Simulation summary

## monoclinic Ba5Ga2Bi5 in C2/m, no. 12
r2SCAN+rVV10 results
bandgap calculated with spin–orbit coupling (SOC): 0.00 eV

## orthorhombic Pu2TcN3 in Immm, no. 71
DFT-r2SCAN results
bandgap calculated with spin–orbit coupling (SOC): 0.00 eV

## triclinic ordered In0.25Ga1.75O3 in P-1, no. 2
r2SCANh results
bandgap calculated with spin–orbit coupling (SOC): 3.78 eV
mass density: 6.09 g/cm^3
energy relative to competing phases: 7 meV atom⁻¹

## monoclinic Pb15Zr16TeO48 in Cm, no. 8
DFT-HSE06 results
bandgap calculated with spin–orbit coupling (SOC): 2.11 eV

## orthorhombic TiTe3 in Cmcm, no. 63
DFT-HSE06 results
bandgap calculated with spin–orbit coupling (SOC): 0.00 eV

## tetragonal Sc5RhAu4 in P4/mmm, no. 123
DFT-r2SCAN results
bandgap calculated with spin–orbit coupling (SOC): 0.00 eV

## tetragonal ScHfZnGa in P4mm, no. 99
DFT-r2SCAN results
bandgap calculated with spin–orbit coupling (SOC): 0.00 eV

## orthorhombic VCo2Pt2 in Cmcm, no. 63
DFT-r2SCAN results
bandgap calculated with spin–orbit coupling (SOC): 0.00 eV

## triclinic CTe8S7O32 in P1, no. 1
DFT-HSE06 results
bandgap calculated with spin–orbit coupling (SOC): 4.22 eV
mass density: 3.97 g/cm^3
energy relative to competing phases: 107 meV atom⁻¹

## orthorhombic HfMoGe in Pnma, no. 62
DFT-r2SCAN results
bandgap calculated with spin–orbit coupling (SOC): 0.00 eV

## Cu2Zn0.5Mg0.5SiS4 in Pmn2_1, no. 31, random substitutional alloy
DFT-HSE06 results
bandgap calculated with spin–orbit coupling (SOC): 2.77 eV
theoretical bandgap bowing coefficient b: 0.37 eV

## orthorhombic Hf4BN2 in Cmcm, no. 63
DFT-r2SCAN results
bandgap calculated with spin–orbit coupling (SOC): 0.00 eV

## tetragonal Pt12AuSb3 in P4/mmm, no. 123
DFT-r2SCAN results
bandgap calculated with spin–orbit coupling (SOC): 0.00 eV

## orthorhombic NiAuSn2 in Pmmn, no. 59
DFT-r2SCAN results
bandgap calculated with spin–orbit coupling (SOC): 0.00 eV

## tetragonal ordered Ba0.25Sr0.75TiO3 in I4mm, no. 107
DFT-HSE06 results
bandgap calculated with spin–orbit coupling (SOC): 3.34 eV
experimental value: Ba0.25Sr0.75TiO3 (alloy, Pm-3m): band gap = 3.4 eV (film, UV-vis spectrophotometry)

## monoclinic CoPd3Te8 in C2/m, no. 12
r2SCAN+rVV10 results
bandgap calculated with spin–orbit coupling (SOC): 0.00 eV

## La4BiAsTe2 in P2/m
r2SCAN+rVV10 results
bandgap calculated with spin–orbit coupling (SOC): 0.00 eV

## tetragonal ordered NiTe0.5S0.5 in I-42d, no. 122
DFT-r2SCAN results
bandgap calculated with spin–orbit coupling (SOC): 0.00 eV

## triclinic NiNb3F18 in P-1, no. 2
DFT-HSE06 results
bandgap calculated with spin–orbit coupling (SOC): 3.29 eV

## orthorhombic PbO, temperature: 300, carriers: electrons, doping: 19
DFT-r2SCAN results
bandgap calculated with spin–orbit coupling (SOC): 2.35 eV
experimental value: band gap = 2.7 eV (orthorhombic, indirect)

## orthorhombic RbIBr3 in Pmmn, no. 59
DFT-HSE06 results
bandgap calculated with spin–orbit coupling (SOC): 0.00 eV

## IrPt2 in I4/mmm
DFT-r2SCAN results
bandgap calculated with spin–orbit coupling (SOC): 0.00 eV

## Sc4C2TeS in P-6m2
DFT-HSE06 results
bandgap calculated with spin–orbit coupling (SOC): 0.00 eV

## rhombohedral PdSn11S24 in R-3, no. 148
HSE06+D3 results
bandgap calculated with spin–orbit coupling (SOC): 2.07 eV
mass density: 4.70 g/cm^3
energy relative to competing phases: 15 meV atom⁻¹

## AlPAs (75.4% As) in F-43m, no. 216, random substitutional alloy
DFT-HSE06 results
bandgap calculated with spin–orbit coupling (SOC): 2.02 eV
smallest vertical energy gap at the Brillouin-zone points calculated: 3.16 eV
theoretical bandgap bowing coefficient b: 0.21 eV

## orthorhombic Sc11Pt4Au9 in Cmmm, no. 65
DFT-r2SCAN results
bandgap calculated with spin–orbit coupling (SOC): 0.00 eV

## BaCuPu2N4 in Cmcm
DFT-r2SCAN results
bandgap calculated with spin–orbit coupling (SOC): 0.00 eV

## SiGe (10.9% Ge) in Fd-3m, no. 227, random substitutional alloy
DFT-HSE06 results
bandgap calculated with spin–orbit coupling (SOC): 1.09 eV
theoretical bandgap bowing coefficient b: 0.14 eV

## ScTe2 in Immm
DFT-HSE06 results
bandgap calculated with spin–orbit coupling (SOC): 0.00 eV

## CdSb2 in P-3m1
DFT-HSE06 results
bandgap calculated with spin–orbit coupling (SOC): 0.00 eV

## orthorhombic Nb3Rh2Ir3 in Pmmm, no. 47
DFT-r2SCAN results
bandgap calculated with spin–orbit coupling (SOC): 0.00 eV

## trigonal Sr3Fe2SnO9 in P-3m1, no. 164
r2SCAN+U results
bandgap calculated with spin–orbit coupling (SOC): 0.00 eV